Formula  Symmetry  Case  Method  Result  experiment
LiAuI4  P2_1/c  2D sheet, layer count 2  MACE-MPA-0+D3(BJ) (machine-learned potential)  energy of cleavage 0.28 J/m2  -
NaN3  R-3m  -  r2SCAN meta-GGA  m_e* 1.49 m_0  -
BaMg2Sb2  P-3m1  -  DFT (PBEsol)  m_e* 0.32 m_0  -
zinc-blende BN  -  (110) plane strained biaxially by -3%  DFT (PBE)  average volume per atom 5.7 A^3/atom  unstrained BN (F-43m): volume 5.91 Å³/atom (diffraction)